1. Tl6TeO6 in R-3: r2SCAN meta-GGA vibrational entropy (50 K) 124 J/(mol K), vibrational entropy (100 K) 238 J/(mol K), vibrational entropy (200 K) 393 J/(mol K), vibrational entropy (298 K) 500 J/(mol K), vibrational entropy (600 K) 711 J/(mol K), vibrational entropy (1000 K) 874 J/(mol K)
2. cubic GaIrCoMg in F-43m: r2SCAN meta-GGA energy above hull 86 meV/atom, cohesive energy 4.41 eV/atom, states at Fermi level 0.24 per eV per atom, unenhanced Sommerfeld coefficient 2.28 mJ/(mol K²), density 10.54 g/cm³, formation energy with spin-orbit coupling -0.292 eV/atom
3. tetragonal PdRuSc4 in P4/mmm: r2SCAN meta-GGA energy above hull 72 meV/atom, cohesive energy 4.93 eV/atom, states at Fermi level 0.80 per eV per atom, unenhanced Sommerfeld coefficient 11.28 mJ/(mol K²), density 5.43 g/cm³
4. tetragonal Ru5VHf2B2 in P4/mbm: r2SCAN meta-GGA energy above hull 0.0 meV/atom, cohesive energy 6.84 eV/atom, states at Fermi level 0.32 per eV per atom, unenhanced Sommerfeld coefficient 7.5 mJ/(mol K²), density 11.82 g/cm³, formation energy with spin-orbit coupling -0.720 eV/atom
5. hexagonal zirconium nitride (ZrN) in P63/mmc: DFT (PBEsol) lowest optical phonon at the zone centre (negative if imaginary) 180.2 cm⁻¹, mean linear thermal expansion coefficient at 300 K 5.807 10⁻⁶/K, thermal expansion coefficient across the c axis at 300 K 5.432 10⁻⁶/K, thermal expansion coefficient along the c axis at 300 K 6.557 10⁻⁶/K, mean Grüneisen parameter at 300 K 1.696, heat capacity at constant pressure at 300 K 38.96 J/(mol K) [measured: ZrN (Fm-3m): linear thermal expansion coefficient 7.24 10⁻⁶/K (293 to 1373 K, porosity 4.4%), linear thermal expansion coefficient 7.24 10⁻⁶/K (293 to 1373 K, 4.4% porosity), heat capacity 40.44 J/(mol K) (298.15 K); ZrN (fcc, Fm-3m): linear thermal expansion coefficient 7.24 10⁻⁶/K]
6. MnCo3 in P4/mmm: r2SCAN meta-GGA energy above hull 3 meV/atom, cohesive energy 4.46 eV/atom, states at Fermi level 0.69 per eV per atom, unenhanced Sommerfeld coefficient 6.48 mJ/(mol K²), density 8.30 g/cm³
7. tetragonal Mn4WTi5 (110) surface in P4/mmm, 4.2 Å thick film: PBEsol+DMFT electronic heat capacity coefficient γ 54.15 mJ/(mol K²)
8. tetragonal Ga3Sm5 in P4/ncc: r2SCAN meta-GGA states at Fermi level 0.70 per eV per atom, unenhanced Sommerfeld coefficient 13.12 mJ/(mol K²), density 7.35 g/cm³, net moment without 4f moments 0.25 μB per formula unit
9. tetragonal MnMoTa4 in P4/mmm: r2SCAN meta-GGA energy above hull 23 meV/atom, cohesive energy 6.88 eV/atom, states at Fermi level 0.56 per eV per atom, unenhanced Sommerfeld coefficient 7.98 mJ/(mol K²), density 14.85 g/cm³, formation energy with spin-orbit coupling -0.114 eV/atom
10. 1T-palladium ditelluride (PdTe2), +2.25% [0001]/[1-100] shear strain: PBEsol+DMFT electronic heat capacity coefficient γ 3.537 mJ/(mol K²) [measured: PdTe2 (P-3m1): Sommerfeld coefficient 6 mJ/(mol K²) (from 0.4 to 3 K, from the normal state's heat capacity, on a single crystal)]
11. Ir3Ni in P4/mmm: PBEsol+DMFT electronic heat capacity coefficient γ 10.744 mJ/(mol K²)
12. rhombohedral AlRh3Pu2 in R-3m: r2SCAN meta-GGA energy above hull 0.0 meV/atom, cohesive energy 5.24 eV/atom, states at Fermi level 0.64 per eV per atom, unenhanced Sommerfeld coefficient 9.12 mJ/(mol K²), density 12.87 g/cm³, formation energy with spin-orbit coupling -0.862 eV/atom